Measured properties

- CaSiO3 (P21/c, Z = 12, diffraction): unit cell volume (measured) 794.3 Å³, or 13.24 Å³ per atom
- Cs2SiF6 (Fm-3m, Z = 4, diffraction): unit cell volume (measured) 702.6 Å³, or 19.52 Å³ per atom